Simulation summary

[r²SCAN with HSE06 band edges] CaSc2TiO6 (R3), interstitial H: number of unpaired electrons in the +1 charge state = 0.00, number of unpaired electrons in the 0 charge state = 1, number of unpaired electrons in the -1 charge state = 0.00
[r²SCAN] SmCuIn (No. 189): electric field gradient V_zz at In = -5.82 ×10²¹ V/m², (V_xx − V_yy)/V_zz at the In site = 0.64, absolute value of eQV_zz/h at the indium nucleus = 109 MHz, maximum indium nuclear quadrupole resonance (NQR) frequency = 17.5 MHz
[r²SCAN] MgBe2S3 (No. 9) (remark: signs depend on the cell's orientation): electro-optic coefficient r33 = -0.78 pm/V, electro-optic coefficient r11 = 0.31 pm/V, electro-optic coefficient r21 = -0.25 pm/V, electro-optic coefficient r62 = -0.22 pm/V, electro-optic coefficient r42 = 0.10 pm/V, electro-optic coefficient r51 = 0.10 pm/V
[r²SCAN] ZrRhSb (No. 216), at 300 K: 50% thermal conductivity accumulation frequency at 100 nm grain size = 104 cm^-1, 90% thermal conductivity accumulation frequency at 100 nm grain size = 170 cm^-1
[r²SCAN] Cu2ZnO4 (No. 141), at 300 K: 50% thermal conductivity accumulation frequency at 100 nm grain size = 107 cm^-1, 90% thermal conductivity accumulation frequency at 100 nm grain size = 254 cm^-1
[LDA] CoPt5Ni2 (No. 139) (remark: doubtful: it includes the strain energy of another functional's geometry): alloy formation enthalpy from the Pm-3m parent compounds Co3Ni and Pt3Ni = 12.01 meV atom⁻¹
[r²SCAN] La8Au2Zn (C2/m): electric field gradient V_zz at Zn = -1.66 ×10²¹ V/m², (V_xx − V_yy)/V_zz at the Zn site = 0.09, absolute value of eQV_zz/h at the zinc nucleus = 4.90 MHz, maximum zinc nuclear quadrupole resonance (NQR) frequency = 1.47 MHz
[HSE06] Ba4RhO6 (No. 167): size of the largest magnetic moment inside any rhodium atomic sphere = 0.59 Bohr magnetons
[r²SCAN] Cr2Mn4Zn3N3 (No. 15): mean Cr Bader volume = 10.5 Å³, mean Mn Bader volume = 10.8 Å³, mean Zn Bader volume = 16.1 Å³, mean N Bader volume = 9.9 Å³
[r²SCAN+rVV10] Ag3NSeO3 (No. 161), (10-14) slab (remark: may be polar): E_surf = 0.78 J m⁻²
[r²SCAN+rVV10 with HSE06 band edges] film of Li2AgSb(110) on SrAl4O7(001): valence-band offset (Li2AgSb minus SrAl4O7) = 4.38 eV, conduction-band offset (Li2AgSb minus SrAl4O7) = -0.55 eV
[r²SCAN] WMoTe4 (No. 8): computed electronic band gap = 1.11 eV
[PBEsol] BeCd3TeS3 (No. 160) (remark: doubtful): harmonic average of the effective mass of holes over crystal directions = 0.411 m_e
[DD-RSH-CAM] BaMg2P2 (P-3m1), Al on Mg's site: (0/1+) thermodynamic transition level above the valence band edge = 1.96 eV, (0/1+) thermodynamic transition level below the conduction band edge = 0.03 eV
[r²SCAN+U] Cs2Mn(CO3)2 (No. 166): 2p-projected electron count per O site in the occupied bands = 4.9, oxygen 2p band centre (filled states only, valence band top at zero) = -3.31 eV
[r²SCAN] AgCrZrS4 (P2/m): electric field gradient V_zz at Ag = -3.10 ×10²¹ V/m², (V_xx − V_yy)/V_zz at the Ag site = 0.09, electric field gradient V_zz at Cr = 1.12 ×10²¹ V/m², (V_xx − V_yy)/V_zz at the Cr site = 0.60, absolute value of eQV_zz/h at the chromium nucleus = 4.07 MHz, maximum chromium nuclear quadrupole resonance (NQR) frequency = 2.15 MHz
[PBEsol] GaAl2N3 (No. 38): computed electronic band gap = 2.29 eV; vs lab value: GaAl2N3 (alloy, P63mc): band gap 4.87 eV (film, optical transmittance and reflectance)
[r²SCAN+rVV10] C12H12N2O2S2Zn (Fdd2): electron effective mass m_e* along the a direction = 6.3 m_e, electron effective mass along the c axis = 8.0 m_e, effective electron mass in the b direction = 8.2 m_e
[r²SCAN + spin-orbit coupling] Fe5IrSi2 (No. 115): m_orb(Ir) for M ∥ [110] = 0.000 Bohr magnetons
[WC] Ba3WO6 (P21/c), N substituting for O (site 1 of 3), 8.33% N: computed energy of the lowest unoccupied state relative to the highest occupied state = 0.933 eV
[r²SCAN] V2MoFe (P4/mmm): N_3d(E_F) of V in states/(eV·V atom) = 0.70, N_4d(E_F) of Mo in states/(eV·Mo atom) = 0.23, N_3d(E_F) of Fe in states/(eV·Fe atom) = 0.46
[r²SCAN+rVV10] CuSe4S2Br2 (No. 2): E_form = -0.11 eV per atom
[r²SCAN+rVV10] AgBi2SbS6 (R3): computed minimum direct band gap = 1.00 eV, computed fundamental gap including spin–orbit effects = 0.80 eV
[r²SCAN] KCuGaF6 (No. 14): c_v at 298 K = 0.667 kJ/(kg K)
[r²SCAN] ZnTi6N4 (Cmcm): density of states at the Fermi energy = 0.46 per eV per atom
[r²SCAN] Tl2WO6 (No. 41), (131) slab: E_surf = 0.54 J m⁻²
[PBEsol, with the gap widened to HSE06's] CuAlTe2 (No. 26), carriers: electrons: optical dielectric constant ε_∞ with the gap opened to match HSE06 = 8.1, static dielectric constant with the band gap corrected to the HSE06 value = 9.5
[r²SCAN] Zr10Ge7 (P-31m): mean interband ε″ (800–2500 nm) = 28
[r²SCAN + spin-orbit coupling] YInSeS (P-6m2), electrons (remark: The undoped crystal's own electrons and holes change the coefficient by 10 μV/K or more up to 10¹⁸ per cm³ at 900 K, and the second set's often at heavier doping and lower temperature too. Those values hang on the gap, and on giving electrons and holes the same relaxation time. r2SCAN usually makes a gap too narrow. HSE06 gives these bands a gap of 1.16 eV): Seebeck coefficient (1e+18 cm⁻³ doping, 900 K) = -507 μV/K, Seebeck coefficient (1e+19 cm⁻³ doping, 900 K) = -521 μV/K, Seebeck coefficient (1e+20 cm⁻³ doping, 900 K) = -334 μV/K, Seebeck coefficient (1e+21 cm⁻³ doping, 900 K) = -171 μV/K
[r²SCAN] ZnPtF6 (No. 148): computed electronic band gap = 2.71 eV
[r²SCAN+U+rVV10 shifted to the HSE06 gap] KMgMnCl5 (No. 15): long-wavelength index of refraction = 1.67, ion-clamped dielectric constant = 2.77, 589 nm refractive index = 1.69, optical anisotropy Δn in the long-wavelength limit = 0.022, birefringence value (Δn) at λ = 589 nm = 0.024, V-number = 45
[GW (G0W0 from r²SCAN)] SiC (No. 186): computed electronic band gap = 3.22 eV; vs lab value: SiC (3C): band gap 2.3 eV (indirect; same value listed for 0 K and room temperature)